Sr4SbAsO (space group I4mm, #107), missing As atom, in the growth limit that most favours this defect by r²SCAN+rVV10 with HSE06 band edges → formation energy in the +3 charge state with the Fermi level at the valence band maximum -1.62 eV, formation energy in the +2 charge state with the Fermi level at the valence band maximum -1.57 eV, formation energy in the +1 charge state with the Fermi level at the valence band maximum -0.71 eV, formation energy in the 0 charge state with the Fermi level at the valence band maximum 1.02 eV
GaPt6Ba2As (space group R-3m, #166) by r2SCAN meta-GGA → average interband contribution to Im(ε) in the 800–2500 nm range 28
3C-SiC (space group F-43m, #216), Ta at the Si position, in the growth limit that most favours this defect by r²SCAN with HSE06 band edges (remark: further charges may be stable) → formation energy in the +1 charge state with the Fermi level at the valence band maximum 1.59 eV, formation energy in the 0 charge state with the Fermi level at the valence band maximum 3.78 eV
Pt5RhFe6 (space group Immm, #71) by r2SCAN meta-GGA → V_zz(Rh) 2.66 ×10²¹ V/m², asymmetry parameter of the electric field gradient at Rh 0.09
GaPd4Mn2Sb (space group R-3m, #166) by r2SCAN meta-GGA → interband imaginary permittivity ε″ at 3 eV 10, interband imaginary permittivity ε″ at 5 eV 8.2
Ti3SBr7 (space group P3m1, #156) by r²SCAN+U+rVV10 → DOS effective mass m_d* of the conduction band 2.3 m0, effective density of states for electrons at T = 300 K 8.7e+19 per cm³, ΔE to next CB (same spin) 0.26 eV, energy offset to the CBM of the other spin channel 0.72 eV, effective mass (holes) 5.7 m0, density of states effective mass of holes 5.3 m0
Ge3Sn2SeTe4 (space group Imm2, #44), (001)-plane biaxial strain: +2% by SevenNet-l3i5 (machine-learned potential) → atomic volume 30 A^3/atom
Mo3Ti3Ge2Si (space group P-62m, #189) by DFT (PBEsol) → elastic stiffness c33 275.2 GPa, elastic stiffness c44 85.46 GPa, isotropic Poisson ratio (VRH) 0.312, polycrystalline longitudinal sound velocity 6.334 km/s, v_t (polycrystal) 3.314 km/s, θ_D from elastic constants 446.4 K
Ta2O5 (space group C2, #5) by r²SCANh → ε_inf 5.12, wavenumber of the lowest optical phonon at the Γ point -30 cm⁻¹, top of the phonon spectrum at Γ with the LO–TO correction applied 850 cm⁻¹ [expt.: Ta2O5 (phase not stated): electronic permittivity 4.84 (from refractive index squared)]
cubic SnNb3, uniaxial strain ∥ [001]: -0.8% by MACE-MPA-0 (machine-learned potential) → atomic volume 19 A^3/atom [expt.: unstrained SnNb3 (Pm-3n): volume 18.33 Å³/atom (diffraction)]
Cs5As2At (space group I4/mcm, #140) by r²SCAN+rVV10 → energy above the convex hull 6 meV atom⁻¹, mass density 4.53 g/cm^3, E_form (SOC) -0.772 eV per atom
La2O3 (space group Pbcn), (011) surface by r2SCAN meta-GGA → surface energy 1.0 J m⁻²